According to DFT-r2SCAN, Ag₂AlSc (P6₃/mmc) has a permittivity at 633 nm (ε1) of 2.2 and a permittivity at 633 nm (ε2) of 19.
At the r2SCAN+rVV10 and r2SCAN level, FeC₆N₆H₄ (P2₁/c) shows a mean longitudinal polar phonon of 79 meV.
At the r2SCAN+U level, FeLa₂O₆Pt (P-1) shows a Neel temperature of 38 K, a mean field temperature of 55 K, a Curie Weiss temperature of -43 K, a magnon bandwidth of 7.5 meV, a fastest magnon speed of 6.7 km/s and a slowest magnon speed of 1.9 km/s.
At the DFT-r2SCAN level, Al₂Tc (Cmcm) shows a formation energy of -0.52 eV/atom.
According to DFT-r2SCAN, CoPdTi₄ (P4/mmm) has a calculated band gap of 0.00 eV.
At the DFT-r2SCAN level, CuHfIrSn (F-43m) shows an electron density of states mass of 3.5 m_e, an effective density of conduction states at 300 K of 1.6e+20 per cm³, a distance to the next conduction band of 1.23 eV, a hole mass of 0.43 m_e, a hole density of states mass of 2.9 m_e and an effective density of valence states at 300 K of 1.3e+20 per cm³.
At the DFT-HSE06 level, AgO₈P₂Sr₂ (C2/m) shows an electronic permittivity of 3.06, a refractive index of 1.75, a birefringence of 0.290, a reflectance below the gap of 0.074 and an electronic polarisability of 18.8 Å³ per formula unit.
According to r2SCAN with spin–orbit coupling, Na2CeVO4 (P2/m) has an orbital moments (spins along b, V) of -0.027 μB.
According to r2SCAN+rVV10, P6₃/mmc Zr₃Al₃C₅ (0001) on top of Pm-3m SmRh (111) has a work of separation of 3.06 J/m², a shortest distance across of 2.43 Å and a contact potential of -0.58 eV.
At the DFT-HSE06 level, a (111)-oriented Cu₂O₄Zn surface (Fd-3m) (Cu termination above Zn, from the bulk band edges) shows a surface electron affinity of 2.69 eV.
At the DFT-r2SCAN level, AlGe (Imm2) shows a field gradient Vzz (Al) of 2.35 ×10²¹ V/m², a field gradient's asymmetry (Al) of 0.27, a quadrupole coupling size (Al) of 8.33 MHz, a highest NQR line (Al) of 2.47 MHz, a field gradient Vzz (Ge) of 16.7 ×10²¹ V/m² and a field gradient's asymmetry (Ge) of 0.29.
At the DFT-PBEsol level, Li2SrSnTeSe3 (Cm) (remark: doubtful) shows a static dielectric constant of 12.7.
According to r2SCAN+rVV10, Pbcn Mo₂C (101) on top of Fm-3m Rb₂TeCl₆ (111) (remark: this method failed a lab check: work of separation) has a work of separation of 1.64 J/m².
At the DFT-r2SCAN level, MgMnHfS4 (Imma) shows a Neel temperature of 40 K, a mean field temperature of 55 K, a Curie Weiss temperature of -82 K, a magnon bandwidth of 5.9 meV, a fastest magnon speed of 4.2 km/s and a slowest magnon speed of 2.9 km/s.
Experiment gives RuO2 (P42/mnm) a volume of 10.45 Å³/atom (diffraction). According to vdW-DF, modified-fluorite ruthenium oxide has a volume of 10.0 Å³/atom.
According to r2SCAN with HSE06 band edges, the point defect V_Cu in wurtzite-stannite Cu₂HgSe₄Si (under the most favorable growth conditions for the defect) has a formation energy with Fermi level in mid gap of 0.13 eV.